Computed values

At the r²SCAN+rVV10 level, Pb5S2I6 (C2/m) shows an energy of formation of -0.72 eV/atom.

When Cs2NaYbCl6 (Fm-3m) is measured, the optical gap is 4.12 eV (nanostructure, UV-vis absorption). At the TASK level, Cs2NaYbCl6 (Fm-3m) (+2.4% biaxial strain in the (001) plane) (remark: 4f levels left out) shows a computed band gap of 7.29 eV.